crystal & symmetry & case & functional & λ_ep & electron MFP at 300 K [nm] & observed \\
\hline
TiN & - & keeping the TiC lattice & r2SCAN meta-GGA & 0.986 & 2.536 & - \\
LuRh3B & #221 & keeping the ScRh3B lattice & DFT (PBEsol) & 0.244 & 7.559 & - \\
B2 CoAl & Pm-3m & - & r2SCAN meta-GGA & 0.056 & 86.01 & - \\
BaAu2 & P6/mmm & +0.5% biaxial strain in the (10-10) plane & DFT (PBEsol) & 0.326 & 12.41 & - \\
NaCl-type HfC & - & - & r2SCAN meta-GGA & 0.190 & 24.58 & - \\
B2 TiRu & #221 & at 3 gigapascals & r2SCAN meta-GGA & 0.129 & 37.74 & - \\
AlB2-type ZrB2 & - & -0.8% axial strain in the [11-20] direction & r2SCAN meta-GGA & 0.126 & 48.11 & - \\
B1 TaC & - & at 10 gigapascals & DFT (PBEsol) & 0.699 & 5.422 & TaC (rock salt, Fm-3m) at ambient pressure: electron–phonon coupling constant = 0.65 (powder, by McMillan's formula, specific heat and Tc with McMillan formula) \\
C15 Laves phase TaV2 & - & at 2 gigapascals & DFT (PBEsol) & 0.850 & 1.662 & - \\
cubic Laves phase LuAl2 & Fd-3m & - & DFT (PBEsol) & 0.378 & 6.726 & - \\